Computed values

Compound; Symmetry; Case; lab value; Theory; Remark; Calculated band gap [eV]
CdGaSbTe; Pmn21; -; -; DFT-HSE06; -; 0.96
Tl2Cu2SnS4 (thallium copper tin sulfide); Ibam; -; band gap = 1.4 eV (powder); DFT-HSE06; -; 1.04
B4PAsSb2; Pmm2; under 6 GPa; -; B3PW91; -; 1.33
ZrCu2Sb2O4Se2; I4/mmm; -; -; DFT-r2SCAN; -; 0.00
Pt(NO3)2; P21/c; -; -; DFT-HSE06; -; 3.59
Ti2ZrHfS4Se4; C2/m; -; -; vdW-DF2; doubtful: the gap is so narrow that the bands may be crossed or inverted; 0.05
NbVO5 (niobium vanadium oxide); Cc; +3% axial strain in the [010] direction; -; r2SCANh; -; 3.13
MoO2F2; P6_3; -; -; r2SCAN+rVV10; -; 3.26
C20H10N4O2; P-1; under 3 GPa; -; HSE06+D3(BJ); -; 1.71
Rb3Ce2AcS6; C2/m; -; -; DFT-HSE06; -; 3.17
MgCdAt4; P2221; 2 + 2 superlattice; -; DFT-PBEsol; -; 1.69
Cs3ReF8 (cesium rhenium fluoride); I4/mmm; -; -; DFT-HSE06; -; 3.79
ScMn3Pt12; P4/mmm; -; -; DFT-PBEsol; -; 0.00
Ba2IrO4 (barium iridium oxide); I4/mmm; +2.4% shear deformation between [100] and [001]; Ba2IrO4 (I4/mmm): band gap = 0.11 eV (film, 295 K, optical absorption edge); DFT-HSE06; -; 0.00
AuSnSb (gold tin antimonide); P2_13; (001)-plane biaxial strain: +2%; -; DFT-HSE06; -; 0.00
Lu2BiO2 (lutetium bismuth oxide); I4/mmm; (101)-oriented surface, 10.9 Å thick film; bulk Lu2BiO2 (ThCr2Si2 type, I4/mmm): band gap = 0 eV (a metal, no gap); HSEsol; -; 0.00
PuAg3Br2F6; C2/m; -; -; DFT-HSE06; -; 0.58
LaCuTe2 (lanthanum copper telluride); P2/m; -; -; DFT-HSE06; -; 0.97
AgPt2S4 (silver platinum sulfide); P2/m; -; -; DFT-HSE06; -; 1.07
TiSn4S4Se6; P3m1; -; -; SCAN; -; 0.57
intermetallic Co3Ni2; R-3m; -; -; DFT-r2SCAN; -; 0.00
Al2S3; I41/amd; -; Al2S3 (wurtzite): band gap = 4.1 eV (298 K); DFT-HSE06; -; 2.59
C6H7N3OS; P-1; -; -; DFT-HSE06; -; 3.07
Na6Ge2Se7; C2/c; -; -; r2SCAN+rVV10; -; 2.16